When Bi₂TeI (R3̄m) is calculated with r2SCAN + SOC (remark: The undoped crystal's own electrons and holes change the coefficient by 10 μV/K or more up to 10²⁰ per cm³ at 300 K, up to 10²⁰ at 600 K and up to 10²¹ at 900 K, and the second set's often at heavier doping and lower temperature too. Those values, of which some even have their sign reversed, hang on the overlap, and on giving electrons and holes the same relaxation time. r2SCAN can close a real gap. HSE06 gives these bands no gap), the intrinsic Seebeck coefficient at 300 K with DOS scattering is -75 μV/K, the intrinsic Seebeck coefficient at 600 K with DOS scattering is -43 μV/K and the intrinsic Seebeck coefficient at 900 K with DOS scattering is -18 μV/K.
We ran DFT (r2SCAN) on BaYPd₂As₂ (P3̄m1) and found that its shear modulus G is 35.9 GPa, its modulus of elasticity is 94.4 GPa, its Poisson's ratio σ is 0.31, its density is 7.08 g/cm3, its modulus of hydrostatic compression is 80.9 GPa and its universal anisotropic index is 0.46.
In experiments on Ga2S3 (monoclinic, Cc), the band gap is 3.05 eV (single crystal, 300 K, thermoreflectance). We ran DFT-LDA on gallium sesquisulfide (Pbcn) and found that its calculated direct gap Eg,dir is 0.609 eV.
When La2Ni4PtAs3 (P-4m2) is calculated with DFT (r2SCAN), the optical absorption per unit volume of a small spherical particle in water between 400 and 700 nm is 18 μm²/μm³ and the optical absorption per unit volume of a small spherical particle in water between 700 and 1350 nm is 5.8 μm²/μm³.
When ZrAu₅Ag₂ (I4/mmm) is calculated with DFT (r2SCAN), the formation energy is -0.26 eV/atom.
When InB₃N₂As₂ (Pmm2) is calculated with EV93 (remark: doubtful), the mean electronic dielectric constant ε∞ is 13.41 and the long-wavelength index of refraction (isotropic average) is 3.662.
We ran HSE06 + SOC on BiScS₃ (P2₁/m) and found that its intrinsic Seebeck coefficient at 900 K is 41 μV/K.
When Sr₂PbF₆ (Immm) (calculated at 300 K) is calculated with DFT (r2SCAN), the lattice thermal conductivity κL is 2.8 W m⁻¹ K⁻¹, the monoisotopic lattice thermal conductivity is 2.8 W m⁻¹ K⁻¹, the lattice thermal conductivity of a polycrystal with 100 nm grains is 2.0 W m⁻¹ K⁻¹, the lattice component of thermal diffusivity is 1.2 mm²/s, the heat capacity at constant volume (Cv) is 2.30 MJ/(m³ K) and the heat-capacity-weighted anharmonic phonon linewidth as a percentage of frequency is 4.8.
We ran hybrid DFT (HSE06) on the (100) surface of Ba2Ge (Pnma) (ending in Ba over Ba, from the bulk band edges) and found that its surface ionization potential (IP) is 1.88 eV.
When Sb on the Te site in Ba₂SrTeO₆ (R3̄) is calculated with r2SCAN with HSE06 band edges, the ZPL energy for electron capture by the 0 charge state is 4.05 eV, the relaxation energy E_rel (electron capture, initial charge 0) is 1.38 eV, the average phonon energy ⟨ħω⟩ for electron trapping at a defect of charge 0 is 50 meV, the S (Huang–Rhys, lower bound) for e⁻ capture at q = 0 is 27.9, the classical electron capture barrier for charge state 0 is 1.28 eV and the peak emission energy Eem for electron capture at charge 0 (if radiative) is 2.66 eV.
When BaTiGe3O9 (P-6c2) is calculated with DFT (r2SCAN), the band-gap shift per unit pressure is 37.8 meV/GPa, the calculated bandgap volume deformation potential αV is -3.94 eV, the calculated change in the smallest direct energy gap per unit volumetric strain is -4.38 eV and the modulus of hydrostatic compression is 104 GPa.
When Cu₂CaSiS₄ (I4̄2m) is calculated with DFT (PBEsol) (remark: without LO-TO splitting), the highest optical phonon frequency at Γ is 511 cm⁻¹.
When Cd4Te2SeS (I-42m) is calculated with r2SCAN+rVV10, the nearest-neighbour bond length d(Cd–S) is 2.57 Å, the nearest-neighbour bond length d(Cd–Se) is 2.68 Å and the nearest-neighbour bond length d(Cd–Te) is 2.79 Å.
We ran r2SCAN+rVV10 on a-Si₁₆C₅₈N₁₄H₁₂ (at.%, 2.920 g/cc) (remark: a learned potential made the glass; the glass is under strong stress; the alloy has partly unmixed; this method failed its lab check; its conductivities tend to be low) and found that its κAF at 100 K is 0.441 W m⁻¹ K⁻¹, its κAF at 150 K is 0.763 W m⁻¹ K⁻¹, its κAF at 200 K is 1.04 W m⁻¹ K⁻¹, its κAF at 250 K is 1.27 W m⁻¹ K⁻¹, its κAF at 400 K is 1.71 W m⁻¹ K⁻¹ and its κAF at 500 K is 1.87 W m⁻¹ K⁻¹.
We ran DFT (r2SCAN) on Ni₄Al (I4/m) and found that its logarithmic volume derivative of the magnetic moment is 1.90 and its modulus of hydrostatic compression is 201 GPa.
We ran r2SCAN+rVV10 on SrZnSbAs (I4/mmm) and found that its average volume per atom is 24.9 Å³/atom.
We ran r2SCAN + SOC on Pd₂MnGa (I4/mmm) and found that its MAE per unit volume is 0.50 MJ/m³ and its E_MCA is 0.18 meV per magnetic atom.
When Cl on O's site in Sc2TeO6 (P42/mnm) (site 4f at 0.29 0.29 0, in the growth that favours it most) is calculated with r2SCAN with HSE06 band edges (remark: further charges may be stable), the ΔHf (EF = E_VBM + Eg/2) is 2.96 eV.
When Ta₂NbIr (Ama2) is calculated with PET-OMAD-S (machine-learned potential), the formation energy is -0.45 eV/atom.
When cubic antiperovskite Sr₃SiO is calculated with revTPSS, the formation energy is -1.37 eV/atom.
We ran DFT-LDA on Re on the Sr site in distrontium stannate (P4₂/ncm) (site fraction 1/8) (remark: doubtful: the moment doesn't fit the electron count, so bands are partly filled on this k-mesh) and found that its total magnetization of the cell is 2.883 μ_B and its maximum local spin moment is 1.391 μ_B.
When the LiNiAsO₄(010) surface (Imma) is calculated with r2SCAN+U, the specific surface energy is 1.16 J/m².
When C5H3NO3S (Pna21) is calculated with hybrid DFT (HSE06), the calculated electronic band gap is 3.15 eV.
We ran HSE06 + SOC on CB electrons in Al₂SbP (P4̄m2) and found that its thermoelectric power at 600 K and a carrier density of 1e+18 cm⁻³ is -478 μV/K, its thermoelectric power at 600 K and a carrier density of 1e+19 cm⁻³ is -284 μV/K and its thermoelectric power at 600 K and a carrier density of 1e+20 cm⁻³ is -118 μV/K.
We ran r2SCAN+rVV10 on C₉H₁₃Cl₂N₃O₄PtS (P1̄) and found that its mean N Bader volume is 10.5 Å³, its mean H Bader volume is 5.3 Å³, its mean Pt Bader volume is 21.7 Å³, its mean C Bader volume is 10.1 Å³, its mean O Bader volume is 16.3 Å³ and its mean S Bader volume is 10.1 Å³.
When Zr₃CuAu₂Ga₃Sn₃ (P1̄) is calculated with hybrid DFT (HSE06), the average DOS within approximately ±0.4 eV of the Fermi level is 0.314 states/eV per atom and the ΔE_mix vs. Pmmm ZrAuGaSn and Pmmm ZrCuGaSn is 2.850 meV atom⁻¹.
We ran r2SCAN+rVV10 on PtTe₅ (Cmmm) and found that its interband ε2 at 3 eV is 8.7 and its interband ε2 at 5 eV is 5.3.
When a complex of a substitutional In dopant and a substitutional As dopant in germanium-I is calculated with hybrid DFT (HSE06), the binding energy of the complex (EF at the VBM, isolated defects minus complex) is 0.62 eV, the binding energy of the complex (EF at midgap, isolated defects minus complex) is 0.62 eV, the binding energy of the complex (EF at the CBM, isolated defects minus complex) is 0.62 eV and the binding energy of the complex (neutral pair from neutral constituents, isolated defects minus complex) is 1.37 eV.
When MgAu₂Ga (P6₃/mmc) (+1% isotropic strain within the (112̄0) plane) is calculated with WC, the average DOS within approximately ±0.2 eV of the Fermi level is 0.218 states/eV per atom, the E_strained − E_unstrained is 1.592 meV atom⁻¹ and the mean biaxial stress (tension positive) is 1.493 GPa.
We ran DD-RSH-CAM on a Cl vacancy defect in TaI₂Cl₂ (Immm) and found that its (+/0) defect level above the top of the valence band is 1.69 eV and its donor ionization energy (+/0) is 0.93 eV.
As measured, Y2Be2SiO7 (P-421m) has a density of 4280 kg/m³. When Y₂Be₂SiO₇ (P4̄2₁m) is calculated with DFT (r2SCAN), the shear modulus G is 96.9 GPa, the modulus of elasticity is 245 GPa, the Poisson's ratio σ is 0.26, the density is 4.42 g/cm3, the modulus of hydrostatic compression is 172 GPa and the universal anisotropic index is 0.10.
We ran r2SCAN+rVV10 on Sr₂CeI₆ (C2/m) and found that its magnetic moment is 0.22 Bohr magnetons per atom.